Calculations on Ti<sub>3</sub>RhN (Pm-3m, no. 221) with DFT (r2SCAN) yield a volume-normalized absorption cross section of a small nanosphere in water (400–700 nm) of 12 μm²/μm³ and a volume-normalized absorption cross section of a small nanosphere in water (700–1350 nm) of 5.6 μm²/μm³.

With r2SCAN+rVV10 shifted to the HSE06 gap, we obtain for C<sub>13</sub>H<sub>9</sub>ClN<sub>2</sub>O<sub>4</sub> (P-1, no. 2) a direct absorption onset at α = 1 μm⁻¹ of 3.24 eV, a theoretical onset energy in excess of the band gap E<sub>g</sub> of 0.03 eV, a direct absorption onset at α = 10 μm⁻¹ of 4.65 eV, a direct contribution to the absorption coefficient at 589 nm of 0.00 per μm and a theoretical maximum power conversion efficiency of a 0.5 μm thick solar cell from direct absorption of 1.8 %.

With vdW-DF3-opt2, we obtain for rutile-type cobalt difluoride a local spin moment on Co of 2.51 Bohr magnetons. Experiment gives it an ordered moment of 2.57 μB (for Co, at a low temperature).

Calculations on monoclinic Ba<sub>2</sub>Bi<sub>2</sub>O<sub>5</sub>(100) covered by loellingite FeAs<sub>2</sub>(001) with r2SCAN+rVV10 yield an interfacial work of separation of 1.07 J m⁻², a minimum interfacial distance of 1.78 Å and an interfacial dipole energy of 1.32 eV.

With r2SCAN+U+rVV10, we obtain for NiICl4 (C2/c) a net magnetization of 0.074 T and a spin polarization ratio at the Fermi level of 97 %.

With DFT (r2SCAN), we obtain for RhSn<sub>2</sub> (Cmce, no. 64) a vib. free energy (50 K) of 23 meV atom⁻¹, a vib. free energy (100 K) of 18 meV atom⁻¹, a vib. free energy (200 K) of -5 meV atom⁻¹, a vib. free energy (298 K) of -40 meV atom⁻¹, a vib. free energy (600 K) of -190 meV atom⁻¹ and a vib. free energy (1000 K) of -450 meV atom⁻¹.

With DFT (r2SCAN), we obtain for Ba<sub>3</sub>PtAu<sub>8</sub> (R-3m, no. 166) a density of electronic states g(E) within roughly 0.4 eV on either side of the Fermi level of 0.448 states/eV per atom.

Calculations on an Al substitutional on Pt (Al<sub>Pt</sub>) (next to 1 Au, 10 Pt and 1 Sn) in Pt<sub>4</sub>AuSn (P2<sub>1</sub>/m, no. 11) (1-in-16 replacement) with DFT (r2SCAN) yield a density of electronic states g(E) within roughly 0.4 eV on either side of the Fermi level of 0.427 states/eV per atom.

With DFT (r2SCAN), we obtain for Ag<sub>2</sub>PbSeS<sub>2</sub> (Cmc2<sub>1</sub>, no. 36) an EPC constant λ at a p-type doping level of 0.1 holes/atom (r2SCAN) of 0.40, a logarithmic average phonon frequency ω<sub>log</sub> at 0.1 holes per atom in r2SCAN of 6.1 meV, an anisotropic T<sub>c</sub> at a doping of 0.1 holes per atom (r2SCAN) of 0.2 K and a r2SCAN superconducting transition temperature at a doping of 0.1 holes per atom of 0.2 K.

With DFT (r2SCAN), we obtain for Sr4PdO6 (R-3c) a Pd–O nearest-neighbor distance of 2.06 Å and a Sr–O nearest-neighbor distance of 2.46 Å.

Calculations on SrSc<sub>2</sub>Si<sub>3</sub>O<sub>10</sub> (P2<sub>1</sub>/m, no. 11) with DFT (r2SCAN) yield an ω<sub>max</sub> of 1100 1/cm, a highest zone-center longitudinal optical phonon frequency of 1100 1/cm, an arithmetic mean of the phonon frequencies of 466 1/cm, a Debye temperature from the mean phonon frequency of 894 K, a largest phonon band gap of 112 1/cm and a ZPVE of 86.7 meV atom⁻¹.

Calculations on La3Cu4Sn4 (I-43m) with r2SCAN+rVV10 yield a density of electronic states g(E) within roughly 0.4 eV on either side of the Fermi level of 0.574 states/eV per atom.

Calculations on In3GaPSb3 (Amm2) with hybrid DFT (HSE06) yield a cell volume per atom of 31.2 Å³/atom.

With AM05, we obtain for SrOs<sub>2</sub>O<sub>6</sub> (P-31m, no. 162) a cell volume per atom of 13.9 Å³/atom.

Calculations on beta-silver vanadium trioxide (Cm, no. 8) with the study of doping limits (r2SCAN, against HSE06's band edges) yield an E<sub>C</sub> − E<sub>F</sub> at the n-type doping limit of 0.78 eV.

With HSE06 + spin-orbit coupling, we obtain for Si<sub>1−x</sub>Ge<sub>x</sub> (x = 0.84375)/Si<sub>0.8125</sub>Ge<sub>0.0625</sub>Sn<sub>0.125</sub>, (001) orientation, at the in-plane lattice constant of Si<sub>0.15625</sub>Ge<sub>0.84375</sub> a conduction-band edge of Si<sub>0.8125</sub>Ge<sub>0.0625</sub>Sn<sub>0.125</sub> above that of Si<sub>0.15625</sub>Ge<sub>0.84375</sub> of -0.430 eV, a valence-band edge of Si<sub>0.15625</sub>Ge<sub>0.84375</sub> above that of Si<sub>0.8125</sub>Ge<sub>0.0625</sub>Sn<sub>0.125</sub> of 0.260 eV and a theoretical E<sub>g</sub>(Si<sub>0.15625</sub>Ge<sub>0.84375</sub>) of 0.903 eV.

With r2SCAN + spin-orbit coupling, we obtain for conduction electrons in Cs<sub>3</sub>CdBr<sub>5</sub> (I4/mcm, no. 140) a maximum S²σ/τ at room temperature of 2.8 ×10¹⁰ W/(m K² s), a maximum S²σ/τ at 600 K of 7.0 ×10¹⁰ W/(m K² s) and a maximum S²σ/τ at 900 K of 10 ×10¹⁰ W/(m K² s).

With DFT (r2SCAN), we obtain for BaAgIn<sub>2</sub>Sn (I4mm, no. 107) a real part of the dielectric constant at a wavelength of 633 nm of -5.0 and an imaginary part of the dielectric function at 633 nm of 27.

Calculations on Ca4ZnIn2 (R-3m) with DFT (r2SCAN) yield a width of the hyperbolic frequency range of 0.00 eV and a mean imaginary part of the interband dielectric function from 800 to 2500 nm of 30.

With DFT (r2SCAN), we obtain for Ti<sub>2</sub>InN MAX phase a pressure derivative of the highest mode frequency of 5.0 cm-1/GPa, a Grueneisen coefficient of the highest-lying vibrational mode of 1.31, a minimum Grüneisen coefficient of vibrational modes with wavenumbers of at least 50 cm-1 of 1.0 and a B of 151 GPa.

Calculations on Li<sub>4</sub>Ca<sub>2</sub>MgSi<sub>2</sub>N<sub>6</sub> (C2/m, no. 12) with r2SCAN shifted to the HSE06 gap yield a n<sub>b</sub>(589 nm) of 2.08, a n (λ = 589 nm, E at 15° to a) of 2.08 and a refractive index (589 nm, 19° from c) of 2.14.

With r2SCAN+rVV10, we obtain for cubic BAs(110) covered by fcc Au(110) (remark: this method failed a lab check: work of separation) an interfacial work of separation of 1.60 J m⁻².

Calculations on a Sr vacancy defect (Vac<sub>Sr</sub>) in double perovskite strontium magnesium tungstate (I4/m, no. 87) (in the growth limit that most favours this defect) with r2SCAN with HSE06 band edges (remark: further charges may be stable) yield a formation energy at the VBM for charge state +2 of 2.52 eV, a formation energy at the VBM for charge state 0 of 4.21 eV, a formation energy at the VBM for charge state -1 of 4.58 eV and a formation energy at the VBM for charge state -2 of 5.71 eV.

With r2SCAN+U+rVV10, we obtain for CrHBr<sub>4</sub> (C2/c, no. 15) a theoretical direct gap E<sub>g</sub>^dir of 2.09 eV.